At the DD-r²SCANH with spin-orbit coupling level, Rb2TiMo3O12 (C2) shows a calculated band gap E_g of 6.3 eV.
At the LDA level, ScSb3Se4Te2 (Cm) shows a calculated band gap E_g of 0.4 eV.
At the r²SCANh level, Hg5ZnSTe5 (P3m1) (on the lattice of Cd5ZnSTe5) (remark: doubtful: the run may have ended in a false, metastable or unconverged electronic or spin state) shows a calculated band gap E_g of 0.2 eV.
According to HSE06, YVOSe2 (C2/m) (remark: doubtful) has a calculated band gap E_g of 0.5 eV.
According to HISS+SOC, TaW7 (I4/mmm) has a calculated band gap E_g of 0.0 eV.
In experiments on unstrained FeSi (B20 cubic chiral, P213), the band gap is 0.06 eV (single crystal, electrical resistivity). At the HSEsol level, ε-FeSi (P213) (-4.5% biaxial strain in the (110) plane, other dimensions held) shows a calculated band gap E_g of 1.3 eV.
Experimentally, Cs2NaBiCl6 (Fm-3m) has an optical gap of 3.1 eV (powder, diffuse reflectance). At the G₀W₀@PBE level, double perovskite Cs2NaBiCl6 (on the r2SCAN+rVV10 structure) shows a calculated band gap E_g of 5.9 eV.
At the HSE06 level, a random mixed crystal of La3Nb0.2Sb0.8O7 (Cmcm) shows a calculated band gap E_g of 4.8 eV.
At the HSE06 level, Y4MnS7 (Cm) shows a calculated band gap E_g of 1.8 eV.
According to HSE06, Al2NP (P-4m2) has a calculated band gap E_g of 2.1 eV.
According to HSE06, HfPtPb (F-43m) (on the lattice of HfNiPb) has a calculated band gap E_g of 1.2 eV.
At the HSE06 level, Na2InPuTe4 (P2/m) shows a calculated band gap E_g of 0.0 eV.
At the HSE06 level, BaTbIO6 (P312) (remark: 4f levels left out) shows a calculated band gap E_g of 4.1 eV.
At the HSE06 level, Zr2TiNi4P4 (Pm) shows a calculated band gap E_g of 0.0 eV.
According to HSE06, V16Si7CO56 (R-3) has a calculated band gap E_g of 3.5 eV.
According to HSE06, Pu2OBr3 (C2/m) has a calculated band gap E_g of 0.9 eV.
According to r²SCAN+rVV10, La3P2 (R-3m) has a calculated band gap E_g of 0.0 eV.
Measurements on unstrained AgGaS2 (I-42d) find a band gap of 2.7 eV (300 K, thermal gap). At the r²SCANh level, chalcopyrite AgGaS2 (I-42d) (+1.6% biaxial strain in the (100) plane) shows a calculated band gap E_g of 2.1 eV.
According to PBEsol+SOC, CuAu-I-type IrMn (+0.75% uniaxial strain along [001]) has a calculated band gap E_g of 0.0 eV.
At the HSE06 level, Rb2HoGaI6 (R-3) (remark: 4f levels left out) shows a calculated band gap E_g of 3.4 eV.
At the DSH level, BeZnTeSe (Cc) shows a calculated band gap E_g of 3.3 eV.
According to HSE06, K2Nb3Cl9 (C2/m) has a calculated band gap E_g of 1.6 eV.
At the r²SCAN level, Sr2PrSbO6 (Fm-3m) (remark: 4f levels left out) shows a calculated band gap E_g of 4.2 eV.
At the LDA (VWN) level, KIrSe2 (R-3m) (on the lattice of KIrS2) shows a calculated band gap E_g of 0.9 eV.
According to r²SCAN, Sr4PbSeI2 (P2/m) (remark: doubtful: the gap is so narrow that the bands may be crossed or inverted) has a calculated band gap E_g of 0.1 eV.
According to HSE06, YBiSe3 (P21/m) has a calculated band gap E_g of 1.9 eV.
At the SOGGA level, TaTiCo2 (Pmmm) (Pmmm order) shows a calculated band gap E_g of 0.0 eV.
In the lab, SiO2 (quartz, P3121) shows a band gap of 9.0 eV (approximate). At the HSE06 level, pyrite-type SiO2 (Pa-3) shows a calculated band gap E_g of 6.5 eV.
At the HISS level, the SnGeTe2 (010) surface (Cm) (6.4 Å film) shows a calculated band gap E_g of 0.7 eV.
According to HSE06, the Sr2RhZn (11-20) surface (R3m) (4.3 Å film) has a calculated band gap E_g of 0.0 eV.
At the DD-PBE0+SOC level, C5H2BrI2N (P21/c) shows a calculated band gap E_g of 4.5 eV.
At the HSE06 level, Ca2TmTaO6 (P21/c) (remark: 4f levels left out) shows a calculated band gap E_g of 5.8 eV.